Values from experiment

According to lab measurements, Rb2MnF4 (tetragonal K2NiF4 type, I4/mmm, Z = 2) has a unit cell volume of 245 Å³. According to lab measurements, B4C (hexagonal, R-3m, hexagonal axes, 45 atoms per cell) has a unit cell volume of 334 Å³. According to lab measurements, YbNi2Ge2 (CeAl2Ga2 type, I4/mmm, 10 atoms per cell) has a unit cell volume of 156 Å³. According to lab measurements, LaNiSb (P63/mmc, Z = 2, X-ray powder diffraction) has a unit cell volume of 141 Å³. According to lab measurements, CuCr2Se4 (spinel, Fd-3m, Z = 8, normal spinel) has a unit cell volume of 1110 Å³. According to lab measurements, Sb2Te2Se (tetradymite type, R-3m, hexagonal axes, Z = 3) has a unit cell volume of 455 Å³. According to lab measurements, YbO (Fm-3m, 8 atoms per cell, powder) has a unit cell volume of 116 Å³. According to lab measurements, BaOs4Sb12 (Im-3, Z = 2, powder, X-ray diffraction) has a unit cell volume of 814 Å³. According to lab measurements, ScCd3 (P63/mmc, Z = 2, diffraction) has a unit cell volume of 168 Å³. In the laboratory, EuNi2P2 (I4/mmm, 10 atoms per cell, diffraction) shows a unit cell volume of 147 Å³. According to lab measurements, KAgO (I-4m2, 24 atoms per cell, diffraction) has a unit cell volume of 536 Å³. According to lab measurements, ZnH4CSN (Pbca, Z = 8, 295 K, diffraction) has a unit cell volume of 685 Å³. In the laboratory, ZnSnP2 (chalcopyrite, I-42d, Z = 4, 298 K) shows a unit cell volume of 361 Å³. According to lab measurements, UOSe (P4/nmm, Z = 2) has a unit cell volume of 106 Å³. According to lab measurements, Ag (Fm-3m, 4 atoms per cell, X-ray diffraction) has a unit cell volume of 68 Å³. According to lab measurements, LaMnO3 (Pnma, Z = 4, diffraction) has a unit cell volume of 245 Å³. According to lab measurements, LaIr2 (Fd-3m, 24 atoms per cell, single crystal, single-crystal X-ray diffraction) has a unit cell volume of 455 Å³. According to lab measurements, Tl3CoCl5 (I4/mcm, Z = 4, diffraction) has a unit cell volume of 1030 Å³. According to lab measurements, KSrNb2O6F (Immm, 44 atoms per cell, 298 K, diffraction) has a unit cell volume of 660 Å³. In the laboratory, NaNbSe2 (P63/mmc, 8 atoms per cell, diffraction) shows a unit cell volume of 161 Å³. In the laboratory, SrTa2Bi2O9 (Cmc21, Z = 4, diffraction) shows a unit cell volume of 795 Å³. In the laboratory, CeIrIn5 (tetragonal, P4/mmm, 7 atoms per cell) shows a unit cell volume of 164 Å³. According to lab measurements, NaAlSi (anti-PbFCl type, tetragonal, P4/nmm, Z = 2, XRD) has a unit cell volume of 125 Å³. According to lab measurements, ThCr2Ge2 (ThCr2Si2 type, I4/mmm, Z = 2) has a unit cell volume of 183 Å³. According to lab measurements, Nb3Al (Pm-3n, 8 atoms per cell, experimental column of Table I) has a unit cell volume of 140 Å³. In the laboratory, NiH (Fm-3m, Z = 4, powder, 100 K, X-ray diffraction) shows a unit cell volume of 52 Å³. In the laboratory, YCu2Bi2Se2O4 (I4/mmm, 22 atoms per cell, diffraction) shows a unit cell volume of 365 Å³. In the laboratory, NdFeSb3 (Pbcm, 40 atoms per cell, 298 K, diffraction) shows a unit cell volume of 948 Å³. In the laboratory, AuBr (I41/amd, 16 atoms per cell, diffraction) shows a unit cell volume of 446 Å³. According to lab measurements, Al4C3 (D7_1, R-3m, hexagonal axes, 21 atoms per cell) has a unit cell volume of 242 Å³. According to lab measurements, EuGd2BeO5 (P21/c, Z = 4, diffraction) has a unit cell volume of 432 Å³. According to lab measurements, DyAl2 (Fd-3m, 24 atoms per cell, powder XRD) has a unit cell volume of 482 Å³.